According to r²SCAN+rVV10, C₉H₂₂ClNO₆ in P1̄, No. 2 has an energy above hull of 185 meV/atom, a cohesive energy of 4.16 eV/atom and a density of 1.54 g/cm³.
At the r2SCAN level, Fe hopping between interstitial positions in ZnGaInO₄ (ordered crystalline, charge state +2, unpaired electrons: 4) (remark: this method missed its lab check) shows a migration barrier (along [0 1 0]) of 0.64 eV.
According to HSE06, BaLa3Pd in I4mm (on the lattice of BaSr3Pd) has a density of states within about 0.2 eV of the Fermi level of 1.859 states/eV per atom.
At the r2SCAN level, La₃O₄Br in Cmcm, No. 63 (at 300 K) shows a lattice thermal conductivity within one 100 nm grain (a) of 3.9 W/(m K), a lattice thermal conductivity within one 100 nm grain (b) of 1.5 W/(m K) and a lattice thermal conductivity within one 100 nm grain (c) of 3.0 W/(m K).
According to HSE06+BSE, N in P1̄, No. 2 (+1.5% uniaxial strain along [010]) has a binding energy of the lowest direct exciton of 5.933 eV, an energy of the lowest bright exciton of 7.550 eV and a refractive index at 589 nm with excitons of 1.412. When unstrained N2 (solid) is measured, the refractive index is 1.22 (4 K).
At the GW (G0W0 from r²SCAN) level, LaHBr2 in P63/mmc shows a quasiparticle weight at valence top of 0.79 and a quasiparticle weight at conduction bottom of 0.78.
At the r2SCAN level, NaCdZn2F7 in Imma shows an electron mass (along b) of 0.49 m_e, an electron mass (along a) of 0.51 m_e and an electron mass (along c) of 0.53 m_e.
According to HSE06, ZnCd₂Rb₃F₉ in P3̄m1, No. 164 has a computed band gap of 5.51 eV.
At the r2SCAN level, the (100) facet of skutterudite IrP₃ (terminated by half a plane of P, with P and Ir beneath, from the bulk band edges) shows a surface ionization energy of 4.68 eV.
At the r2SCAN level, In2Ti2O7 in C2/m (at 600 K) shows a lattice thermal conductivity within one 100 nm grain (a) of 2.9 W/(m K), a lattice thermal conductivity within one 100 nm grain (b) of 2.3 W/(m K) and a lattice thermal conductivity within one 100 nm grain (c) of 2.5 W/(m K).
According to r2SCAN, Sn₃Zn₂Ba in P6/mmm, No. 191 has a volume of 26.7 Å³ per atom.
At the r²SCAN+rVV10 level, K2NbCl6 in P4/mnc shows a site moments (Nb) of 0.63 μB.
At the r2SCAN level, AlMgCa in Amm2, No. 38 shows a states at the Fermi level of 0.49 per eV per atom.
According to HSE06, the Hᵢ–v_S center in sphalerite (ZnS) has a net spin moment (charge +3) of 0 μB, a net spin moment (charge +1) of 0 μB and a net spin moment (charge -1) of 0 μB.
At the r²SCAN+rVV10 level, SnIn₂NiTe in P4/mmm, No. 123 shows a states at the Fermi level of 0.22 per eV per atom.
According to LDA, HgCaGe in P6₃/mmc, No. 194 has a formation energy of -0.56 eV per atom.
At the rVV10 level, C₄H₁₀N₂O₄ in P2₁2₁2₁, No. 19 shows a computed smallest direct gap of 4.733 eV. Measurements on it find an optical gap of 5.1 eV (single crystal, UV-vis absorbance and diffuse reflectance edge).
According to r2SCAN, the v_Ca–Na_Ca center in CaF₂ in Fm3̄m, No. 225 (remark: Na_Ca–v_Ca(-3) may not be converged) has a binding energy (positive if they attract) (Na_Ca(-1) + v_Ca(-2) → Na_Ca–v_Ca(-3)) of -1.05 eV.
At the HSE06 level, the (101̄) facet of CrSiF₆ in P1̄, No. 2 (F-terminated, with F and F beneath, from the bulk band edges) shows a surface electron affinity of 2.52 eV.
According to MACE-MPA-0 (machine-learned potential), galena (PbS) (-0.5% uniaxial strain along [110]) has an energy relative to the unstrained cell of 0.109 meV/atom and a uniaxial stress, positive in tension of -0.258 GPa.
At the r²SCAN+rVV10 level, RuMnSe₂ in P4̄m2, No. 115 (at 600 K) shows a frequency below which heat is carried (50%) of 45 cm-1 and a frequency below which heat is carried (90%) of 94 cm-1.
According to r2SCAN, CrSrNaH₆ in F4̄3m, No. 216 has an energy above hull of 0.0 meV/atom, a cohesive energy of 2.65 eV/atom and a density of 2.66 g/cm³.
According to r²SCAN+U, Fe₂CaBa₃O₉ in P6₃/mmc, No. 194 has a percent change of axes for 1 percent of volume (a) of 0.34 and a percent change of axes for 1 percent of volume (c) of 0.32.
According to HSE06, F_O in MgTe₂O₅ in Pbcn, No. 60 (site 8d at 0.19 0.21 0.18) has a transition level above valence band (+1/-1) of 2.09 eV and a transition level below conduction band (+1/-1) of 1.28 eV.